Simulation summary

BOF [Pca2$_1$] was studied in r²SCAN+D4, where its theoretical minimum vertical gap between the valence and conduction bands equals 9.98 eV. RuSe$_2$ [Pnnm] was studied in r²SCAN+rVV10, where its volume equals 18.2 Å³ per atom. Experimentally, RuSe2 (Pa-3) has a volume of 17.41 Å³/atom (diffraction). ramsayite (Ti$_2$Na$_2$Si$_2$O$_9$) was studied in HSE06 hybrid DFT, where its ε(0) equals 14.2. IrAsTe [P2$_1$3] was studied in r²SCAN+D4, where its volume equals 19.7 Å³ per atom. Within a calculation of effective masses (r²SCAN on LDA's structure, without spin-orbit coupling), NaYGe2N4 [I-4] is found to have an effective electron mass m$_n$* in the direction of lowest mass of 0.32 m_0, an electron effective mass in the heaviest direction of 0.37 m_0, an electron density-of-states effective mass of 0.35 m_0, a CB to CB+1 separation ΔE at the CBM k-point of 1.35 eV, a smallest splitting between the lowest and next conduction bands near the conduction band minimum of 1.23 eV and a mean hole effective mass m$_h$* of 1.05 m_0. Within r2SCAN meta-GGA, Na2LiSn [P63/mmc] is found to have a density ρ of 2.64 g/cm3, a ΔE vs. competing phases of 74 meV atom⁻¹, a cohesion energy of 1.97 eV/atom and a Fermi-level density of states of 0.76 per eV per atom. Within HSE06 hybrid DFT, AlLiS$_2$ [Pna2$_1$] is found to have a theoretical minimum vertical gap between the valence and conduction bands of 5.38 eV. Hg$_3$S$_2$F$_2$ [I2$_1$3] was studied in DD-r²SCANH with spin-orbit coupling, where its DD-r²SCANH E$_g$(min. direct) − E$_g$(fundamental) equals 0.16 eV. Within r²SCAN+rVV10, Mn$_2$TaK$_3$P$_4$ [Cm] is found to have a largest atomic magnetic moment of 3.99 μB, a saturation magnetisation μ_0M_s of 0.00 T and an energetic preference for ferromagnetism over the lowest-lying alternative ordering of -117 meV per magnetic atom. Within DFT (PBE), Ba2SmReO6 [Fm-3m] is found to have a density ρ of 7.56 g/cm3, a ΔE vs. competing phases of 9 meV atom⁻¹ and a Fermi-level density of states of 0.38 per eV per atom. Within r²SCAN+rVV10, FeClF [Pmmn] is found to have a volume of 17.5 Å³ per atom. RbPaS3 [Pnma] was studied in r2SCAN meta-GGA, where its density ρ equals 4.59 g/cm3, its ΔE vs. competing phases equals 36 meV atom⁻¹ and its cohesion energy equals 4.98 eV/atom. NbLuBa$_2$O$_6$ [I4/m] was studied in HSE06 hybrid DFT, where its ΔE vs. competing phases equals -59 meV atom⁻¹. Within r2SCAN meta-GGA, B$_2$NP [P$\bar{4}$m2] (uniaxial ε_[001] = +1%, ε$_⊥$ = 0) is found to have a theoretical energy band gap of 0.74 eV. AuNa$_4$K [I4/mcm] was studied in r2SCAN meta-GGA, where its density ρ equals 2.31 g/cm3, its ΔE vs. competing phases equals 32 meV atom⁻¹, its cohesion energy equals 1.54 eV/atom and its Fermi-level density of states equals 0.39 per eV per atom. MgCdSe2 [P3m1] was studied in DFT-LDA, where its theoretical energy band gap equals 1.25 eV. Within r²SCAN+rVV10, HgHfS2 [R-3m] is found to have a density ρ of 7.54 g/cm3, a ΔE vs. competing phases of 41 meV atom⁻¹ and a cohesion energy of 4.71 eV/atom. Within r2SCAN meta-GGA, La4Rh6Pd7 [Im-3m] is found to have a formation energy per atom of -0.53 eV/atom. Within r2SCAN meta-GGA, AlBN$_2$ [P3m1] is found to have a theoretical lowest direct band-gap energy E$_{dir}$ of 5.640 eV. Within DFT (PBEsol), rock-salt LaSb [Fm-3m] (remark: doubtful) is found to have a resistivity ρ at 300 K of 37.5 μΩ·cm. ZnCd$_2$S$_3$ [Imm2] was studied in DFT (PBE), where its theoretical energy band gap equals 1.23 eV. Mn$_4$KAsSe$_3$ [I$\bar{4}$m2] was studied in r2SCAN meta-GGA, where its volume equals 27.4 Å³ per atom. Within HSE06@PBE, B1 SrTe (-2% [001] uniaxial strain) is found to have a theoretical energy band gap of 2.33 eV. In the lab, unstrained SrTe (Fm-3m) shows a smallest direct gap of 3.6 eV (optical spectroscopy). K3NaCu2As2 [Pmm2] was studied in r2SCAN meta-GGA, where its density ρ equals 3.31 g/cm3, its ΔE vs. competing phases equals 26 meV atom⁻¹ and its cohesion energy equals 2.58 eV/atom.